Simulation summary

Task: estimate the DFT-r2SCAN result for monoclinic Ti-In-Bi compound Ti₈InBi₂ (C2/m) (remark: metallic, and in good metals electrons carry most of the heat).
Answer: B/G 2.09, longitudinal wave speed c_L 4.72 km s⁻¹, S-wave velocity V_S 2.55 km s⁻¹, average elastic wave velocity v_m 2.85 km s⁻¹, Θ_D 318 K and minimum lattice thermal conductivity κ_min 0.77 W/(m K)

Task: estimate the r²SCAN+rVV10 result for monoclinic titanium tantalum selenide TiTaSe₄ (P2/m) (remark: metallic, and in good metals electrons carry most of the heat).
Answer: B/G 1.80, longitudinal wave speed c_L 3.21 km s⁻¹, S-wave velocity V_S 1.81 km s⁻¹, average elastic wave velocity v_m 2.01 km s⁻¹, Θ_D 212 K and minimum lattice thermal conductivity κ_min 0.47 W/(m K)

Task: estimate the r²SCAN+U result for orthorhombic silver nickel iron fluoride Ag₂NiFeF₇ (Imma).
Answer: B/G 2.88, longitudinal wave speed c_L 4.84 km s⁻¹, S-wave velocity V_S 2.36 km s⁻¹, average elastic wave velocity v_m 2.65 km s⁻¹, Θ_D 334 K and minimum lattice thermal conductivity κ_min 0.95 W/(m K)

Q: What does DFT-r2SCAN give for cubic Ba-Ga compound Ba₈Ga₇ (P2₁3)?
A: The B/G is 1.82, the longitudinal wave speed c_L is 2.91 km s⁻¹, the S-wave velocity V_S is 1.64 km s⁻¹, the average elastic wave velocity v_m is 1.83 km s⁻¹, the Θ_D is 164 K and the minimum lattice thermal conductivity κ_min is 0.31 W/(m K).

Task: estimate the DFT-r2SCAN result for orthorhombic dysprosium hafnium sulfide Dy₂HfS₅ (Pnma).
Answer: B/G 1.84, longitudinal wave speed c_L 4.86 km s⁻¹, S-wave velocity V_S 2.73 km s⁻¹, average elastic wave velocity v_m 3.04 km s⁻¹, Θ_D 332 K and minimum lattice thermal conductivity κ_min 0.78 W/(m K)

Q: What does DFT-r2SCAN give for hexagonal europium palladium phosphide EuPdP (P6₃/mmc) (remark: metallic, and in good metals electrons carry most of the heat)?
A: The B/G is 2.28, the longitudinal wave speed c_L is 4.30 km s⁻¹, the S-wave velocity V_S is 2.26 km s⁻¹, the average elastic wave velocity v_m is 2.53 km s⁻¹, the Θ_D is 274 K and the minimum lattice thermal conductivity κ_min is 0.65 W/(m K).

Q: What does r²SCAN+rVV10 give for MnTa2S6 (C2/m)?
A: The B/G is 1.55, the longitudinal wave speed c_L is 3.87 km s⁻¹, the S-wave velocity V_S is 2.28 km s⁻¹, the average elastic wave velocity v_m is 2.52 km s⁻¹, the Θ_D is 279 K and the minimum lattice thermal conductivity κ_min is 0.65 W/(m K).

Q: What does DFT-r2SCAN give for tetragonal Hf-Rh-Cu compound Hf₂RhCu₃ (P4mm) (remark: metallic, and in good metals electrons carry most of the heat)?
A: The B/G is 3.11, the longitudinal wave speed c_L is 4.40 km s⁻¹, the S-wave velocity V_S is 2.09 km s⁻¹, the average elastic wave velocity v_m is 2.35 km s⁻¹, the Θ_D is 282 K and the minimum lattice thermal conductivity κ_min is 0.78 W/(m K).

Q: What does DFT-r2SCAN give for Ti2FeNiIr2In2 (P-4m2) (remark: metallic, and in good metals electrons carry most of the heat)?
A: The B/G is 4.09, the longitudinal wave speed c_L is 4.61 km s⁻¹, the S-wave velocity V_S is 1.98 km s⁻¹, the average elastic wave velocity v_m is 2.24 km s⁻¹, the Θ_D is 269 K and the minimum lattice thermal conductivity κ_min is 0.78 W/(m K).

Task: estimate the DFT-r2SCAN result for CaRhAs (P-62m) (remark: metallic, and in good metals electrons carry most of the heat).
Answer: B/G 1.64, longitudinal wave speed c_L 5.34 km s⁻¹, S-wave velocity V_S 3.10 km s⁻¹, average elastic wave velocity v_m 3.44 km s⁻¹, Θ_D 387 K and minimum lattice thermal conductivity κ_min 0.92 W/(m K)

As measured, BaPb3 (R-3m) has a Debye temperature of 133 K (single crystal, calorimetric, low-temperature Cp/T against T^2 fit).
Task: estimate the DFT-r2SCAN result for rhombohedral Ba-Pb compound BaPb₃ (R3̄m) (remark: metallic, and in good metals electrons carry most of the heat).
Answer: B/G 1.95, longitudinal wave speed c_L 2.43 km s⁻¹, S-wave velocity V_S 1.34 km s⁻¹, average elastic wave velocity v_m 1.49 km s⁻¹, Θ_D 137 K and minimum lattice thermal conductivity κ_min 0.27 W/(m K)

Q: What does r²SCAN+U+rVV10 give for Cs2CrCl4 (I4/mmm)?
A: The B/G is 3.27, the longitudinal wave speed c_L is 3.01 km s⁻¹, the S-wave velocity V_S is 1.40 km s⁻¹, the average elastic wave velocity v_m is 1.58 km s⁻¹, the Θ_D is 150 K and the minimum lattice thermal conductivity κ_min is 0.33 W/(m K).